Simulation summary

- Pd2MnSn in No. 225: DFT-r2SCAN plasma frequency anisotropy ω_p,mid/ω_p,max along the principal axes 1, solar absorptance α_s (flat surface) 38 %, luminous transmittance in daylight (10 nm film) 51 %, Q_LSP (−ε′/ε″) at 633 nm 0.54, power reflection coefficient at 633 nm 52 %, reflectance contrast between polarisations at 633 nm 0 points
- Nb3AlCN in P-3m1: WC (remark: doubtful: it includes the strain energy of another functional's geometry) ΔH_f -0.78 eV atom⁻¹
- CaAg4In6 in No. 121: DFT-r2SCAN Ca 3d PDOS at E_F (states/eV/Ca atom) 0.38, Ag 4d PDOS at E_F (states/eV/Ag atom) 0.066, In 5s PDOS at E_F (states/eV/In atom) 0.12, In 5p PDOS at E_F (states/eV/In atom) 0.37
- ordered BBr2Cl in No. 6: DFT-HSE06 theoretical E_g^dir 5.21 eV, theoretical E_g^SOC 4.82 eV
- Cu2Cd3Zn4GeS10 in No. 25: r2SCAN+rVV10 cell volume per atom 20.5 Å³/atom
- wulfenite (PbMoO4) in I41/a: DFT-r2SCAN oxygen electric field gradient (V_zz) 2.58 ×10²¹ V/m², η_Q(O) 0.93, abs(C_Q) for O 1.60 MHz, highest zero-field quadrupole resonance frequency of the O nuclei 0.428 MHz
- I41/a SrZnF4(001) on C2/m As2Te3(001): r2SCAN+rVV10 with HSE06 band edges valence-band edge of the film above that of the substrate -5.24 eV, conduction-band edge of the film above that of the substrate 1.75 eV
- KLiHgBr4 in P21/m: r2SCAN+rVV10 average Bader volume of K 22.7 Å3, average Bader volume of Li 3.7 Å3, average Bader volume of Hg 23.5 Å3, average Bader volume of Br 38.9 Å3
- Fe3Co3Pt2 in No. 11, 2/2 superlattice: DFT-r2SCAN DOS within ~0.4 eV of E_F 0.772 states/eV per atom, spin polarisation near the Fermi level -67.92 %, highest spin moment of any atom 2.962 Bohr magnetons
- LaYPd2 in No. 11: DFT-r2SCAN (ρλ)_max (worst transport axis) 24.3 ×10⁻¹⁶ Ω m²
- Zn2BeO3 in No. 44: DFT-r2SCAN bulk elastic modulus 168 GPa
- YCuTe2 in No. 10: r2SCAN+rVV10 lattice thermal conductivity along the a axis at 300 K from the Boltzmann transport equation with r2SCAN 1.53 W/(m K), lattice thermal cond. κ_latt ∥ b (T = 300 K, r2SCAN, Boltzmann eq.) 3.00 W/(m K), r2SCAN BTE lattice thermal conductivity along c at 300 K 2.14 W/(m K), r2SCAN BTE mean free path Λ_50 at 50% thermal conductivity accumulation at 300 K 43.1 nm, κ_L (avg., isotopically pure, 300 K, r2SCAN-BTE) 2.23 W/(m K), Γ_4ph/Γ_total of heat-carrying phonons at 300 K (r2SCAN, BTE) 19.0 %
- CeNdBr5 in No. 11: r2SCAN+rVV10 Ce site magnetic moment without the 4f moments on Nd 1.27 Bohr magnetons, site moments without the 4f moments of Nd (Nd) 0.17 μB
- Tl2Hg3S4 in No. 15, structure from r2SCAN with the rVV10 vdW correction: mBJ theoretical bandgap 2.16 eV [lab value: optical gap = 2.05 eV (at an unstated temperature)]
- alpha-PbO2-type magnesium fluoride, hydrogen interstitial: r2SCAN with HSE06 band edges E_ZPL (hole capture, initial charge -1) 6.90 eV, Franck–Condon relaxation energy on hole trapping by the -1 charge state 3.21 eV, average phonon energy ⟨ħω⟩ for hole trapping at a defect of charge -1 46 meV, Huang–Rhys factor (lower bound) for hole capture in the -1 charge state 70.3, classical barrier for nonradiative hole capture in charge state -1 1.06 eV, free-to-bound emission peak (radiative hole capture, initial q = -1) 3.69 eV
- AgBiZnO4 in No. 74, electron transport: r2SCAN+SOC (remark: The undoped crystal's own electrons and holes change the coefficient by 10 μV/K or more up to 10²⁰ per cm³ at 300 K, up to 10²⁰ at 600 K and up to 10²⁰ at 900 K, and the second set's often at heavier doping and lower temperature too. Those values hang on the overlap, and on giving electrons and holes the same relaxation time. r2SCAN can close a real gap. HSE06 gives these bands a gap of 0.37 eV) Seebeck coefficient at 300 K and a carrier concentration of 1e+18 cm⁻³ -32 μV K⁻¹, Seebeck coefficient at 300 K and a carrier concentration of 1e+19 cm⁻³ -34 μV K⁻¹, Seebeck coefficient at 300 K and a carrier concentration of 1e+20 cm⁻³ -48 μV K⁻¹, Seebeck coefficient at 300 K and a carrier concentration of 1e+21 cm⁻³ -17 μV K⁻¹